Calculated properties

aluminium antimonide (AlSb), +3% [110] uniaxial strain, lateral dimensions fixed by HSE06 → calculated direct gap E_g,dir 1.980 eV; vs lab value: unstrained AlSb (F-43m): smallest direct gap = 2.3 eV (300 K)
Al5CuTa2 (P4/mmm, tetragonal) by PET-OMAD-S (machine-learned potential) (remark: without LO-TO splitting) → top zone-centre optical mode 346 cm-1
ZrTe (P-6m2) by PBEsol → cell volume per atom 23 Å^3/atom; vs lab value: volume = 23.68 Å³/atom (diffraction)
CoNp2Sb3 (P4mm, tetragonal) by r2SCAN → enthalpy of formation -0.6 eV per atom
B2CNb2 (R-3m, rhombohedral) by r²SCAN+rVV10 → K_0 306 GPa, shear modulus μ 199 GPa, Young's modulus of elasticity 490 GPa
AlMn4Y3Zn (C2/m, monoclinic) by r²SCAN+rVV10 → cell volume per atom 20 Å^3/atom
SnS with 10^17.5 lithium dopant atoms per cubic centimetre, synthesized at 400 °C with the anion share set to 0.5 by r²SCAN → log10 of the hole concentration in cm⁻³ 19.40, acceptor ionization energy E_A 0.00141 eV, base-10 logarithm of the compensating charge per cubic centimeter 12.26, dopant supersaturation -0.496 eV
MoNbSi (P3m1) by PBEsol → min. optical phonon freq. at Γ (imag. as negative) 111.5 cm-1